{"formula": "C15 PrMg2(100)/tetragonal Si3Ge(110) [diamond structure (100)] interface", "xc": "r2SCAN+rVV10 with HSE06 band edges", "remark": "this method failed a lab check: a barrier's change between two metals on one substrate; 4f levels left out", "electron barrier [eV]": 0.42, "hole barrier [eV]": 0.41}
{"formula": "RbLa3Te4", "sg": "P63/mmc", "xc": "r2SCAN+rVV10, with independent particles", "film's extinction coefficient k at 365 nm": 0.81, "film's refractive index n at 365 nm": 2.87}
{"formula": "HfNi4Ga3", "sg": "P4/mmm", "xc": "DFT-r2SCAN", "absorption of a small sphere in water (400 to 700 nm) [μm²/μm³]": 15, "absorption of a small sphere in water (700 to 1350 nm) [μm²/μm³]": 7.3}
{"formula": "scheelite-type LuVO4", "sg": "I41/a", "case": "self-trapped hole", "xc": "DFT-r2SCAN", "trapping energy [eV]": 0.23, "level above valence band [eV]": 0.92, "distortion energy [eV]": 0.69, "hopping barrier [eV]": 0.04}
{"formula": "ordered Mn3In0.5Ga0.5C", "sg": "Fm-3m", "xc": "DFT-r2SCAN", "lattice constant a [Å]": 8.050, "density [g/cm³]": 6.854, "mean distance to the nearest neighbour [Å]": 2.179, "shortest distance from C to its first shell of neighbours [Å]": 2.012, "longest distance from C to its first shell of neighbours [Å]": 2.012}
{"formula": "RbDy2CuSe4", "sg": "Cmcm", "case": "at 300 K", "xc": "r2SCAN+rVV10", "frequency below which heat is carried in 100 nm grains (50%) [cm-1]": 45, "frequency below which heat is carried in 100 nm grains (90%) [cm-1]": 93}
{"formula": "BaSrCuScO3Te", "sg": "P4/nmm", "case": "(0 0 1) face", "xc": "HSE06, as a correction to r2SCAN+rVV10", "surface ionisation energy by HSE06 [eV]": 2.18, "surface electron affinity by HSE06 at the most stable face [eV]": -0.19}
{"formula": "Ca2WTiO6", "sg": "C2/m", "xc": "DFT-HSE06", "bulk modulus [GPa]": 195}
{"formula": "D019 Fe3Sn", "sg": "P63/mmc", "case": "neutral iron-site vacancy, Fe-rich", "xc": "DFT-r2SCAN", "unrelaxed formation energy [eV]": 1.07, "change of net moment [μB]": -2.5}
{"formula": "SiAs2Te4", "sg": "R-3m", "xc": "r2SCAN+rVV10", "interband ε2 (3 eV)": 11, "interband ε2 (5 eV)": 2.7}
{"formula": "Zn3In2S6", "sg": "P3m1", "xc": "HSE06 + SOC", "undoped Seebeck coefficient (a, 600 K) [μV/K]": -232, "undoped Seebeck coefficient (a, 900 K) [μV/K]": -132}
{"formula": "LiTlS", "sg": "P4/nmm", "case": "native sulfur interstitial", "xc": "r2SCAN+rVV10 with HSE06 band edges", "remark": "further charges may be stable", "zero phonon line (hole capture at charge -2) [eV]": 1.23, "relaxation energy (hole capture at charge -2) [eV]": 0.43, "mean phonon energy (hole capture at charge -2) [meV]": 32, "classical barrier to nonradiative capture (hole capture at charge -2) [eV]": 0.36, "emission peak if radiative (hole capture at charge -2) [eV]": 0.79, "emission width at 300 K (hole capture at charge -2) [eV]": 0.37}
{"formula": "ordered BaMg0.5Zn2.5", "sg": "P1", "xc": "DFT-r2SCAN", "field gradient Vzz (Mg) [×10²¹ V/m²]": 0.97, "field gradient's asymmetry (Mg)": 0.34, "quadrupole coupling size (Mg) [MHz]": 4.65, "highest NQR line (Mg) [MHz]": 1.36}
{"formula": "CrFe4Co", "sg": "P4/mmm", "xc": "r2SCAN + SOC", "spin magnetisation [T]": 1.91}
{"formula": "BiSi3Te6", "sg": "C2/m", "xc": "r2SCAN+rVV10", "volume [Å³/atom]": 33}
{"formula": "NaKSeO4", "sg": "I-4", "xc": "HSE06+BSE", "binding energy of the lowest direct exciton [eV]": 3.006, "energy of the lowest bright exciton [eV]": 4.458, "refractive index at 589 nm with excitons": 1.539}
{"formula": "CoV2Se4", "sg": "C2/m", "xc": "DFT-r2SCAN", "bulk over shear modulus": 1.62, "longitudinal sound speed [km/s]": 4.64, "transverse sound speed [km/s]": 2.70, "mean sound speed [km/s]": 3.00, "Debye temperature [K]": 335, "minimum lattice thermal conductivity [W/(m K)]": 0.79}
{"formula": "P-3m1 La2O3(0001) on Pbam Ca2SnO4(010)", "xc": "r2SCAN+rVV10", "work of separation [J/m²]": 1.56, "shortest distance across [Å]": 2.05, "interface dipole [eV]": -1.00}
{"formula": "C2H7N4NaO2", "sg": "Pnma", "case": "(011) surface, ending in H over H3N, from the bulk band edges", "xc": "DFT-HSE06", "surface ionization energy [eV]": 6.9}
{"formula": "D022 TiAl3", "sg": "I4/mmm", "case": "spin-orbit: if heavy", "xc": "isotropic Eliashberg theory in r2SCAN", "superconducting temperature by isotropic Eliashberg theory [K]": 0.0}
{"formula": "alpha-magnesium chloride", "sg": "R-3m", "case": "at 600 K", "xc": "r2SCAN+rVV10", "cubic forces at classical thermal displacements percent of harmonic": 29, "four phonon percent of heat carrying phonons scattering": 16, "tunnelling percent of conductivity": 5}
{"formula": "L10 CoNi", "case": "(1 0 1) face", "xc": "DFT-r2SCAN", "work function [eV]": 5.0}
{"formula": "Y2Zn16Al", "sg": "R3m", "xc": "DFT-r2SCAN", "plasma frequency [eV]": 4.29, "rms Fermi velocity [×10⁵ m/s]": 7.82, "resistivity times mean free path [×10⁻¹⁶ Ω m²]": 22.1, "lowest plasma frequency [eV]": 4.08, "highest plasma frequency [eV]": 4.69, "resistivity times mean free path along best axis [×10⁻¹⁶ Ω m²]": 19.4}
{"formula": "Y2Co2Cu", "sg": "Immm", "xc": "DFT-PBEsol", "lowest optical phonon at the zone centre (negative if imaginary) [cm⁻¹]": 117.3}
{"formula": "LiUGeO5", "sg": "C2/c", "xc": "r2SCAN+U", "mean electron mass [m_e]": 4.70}
{"formula": "ordered CdSnAs0.5P1.5", "sg": "C2", "case": "cadmium-site vacancy", "xc": "DFT-HSE06", "remark": "further charges may be stable", "transition level above valence band (+2/+1) [eV]": 0.25, "transition level below conduction band (+2/+1) [eV]": 0.71, "transition level above valence band (+1/0) [eV]": 0.37, "transition level below conduction band (+1/0) [eV]": 0.60, "transition level above valence band (0/-2) [eV]": 0.49, "transition level below conduction band (0/-2) [eV]": 0.48}
{"formula": "Pr4O4Se3", "sg": "Amm2", "xc": "DFT-r2SCAN", "electronic permittivity": 7.17, "ionic permittivity": 13.5, "refractive index": 2.68, "birefringence": 1.117, "reflectance below the gap": 0.208, "electronic polarisability [Å³ per formula unit]": 36.5}
{"formula": "CaPd6Cu6", "sg": "Immm", "xc": "DFT-r2SCAN", "colour CIELAB (L*)": 79, "colour CIELAB (a*)": 2, "colour CIELAB (b*)": 5, "colour CIELAB (C*)": 5}
{"formula": "Mg4HfSnO8", "sg": "F-43m", "xc": "DFT-r2SCAN", "energy of formation [eV/atom]": -2.9}
{"formula": "Sr2NbN3", "sg": "Cmc21", "xc": "DFT-r2SCAN", "largest shear thickness coupling k2 [%]": 14.1, "largest clamped film e31f [C/m²]": 1.25, "largest harvesting figure [GPa]": 11.7}
{"formula": "C15 ZrCo2", "sg": "Fd-3m", "xc": "revTPSS", "energy of formation [eV/atom]": -0.3, "measured": "formation enthalpy -107 kJ/mol (298 K, direct synthesis calorimetry)"}
{"formula": "ZnGa2GeP4", "sg": "I-42m", "xc": "DD-RSH-CAM with spin-orbit coupling", "calculated excess of the least direct gap over the band gap by DD-RSH-CAM [eV]": 0.06}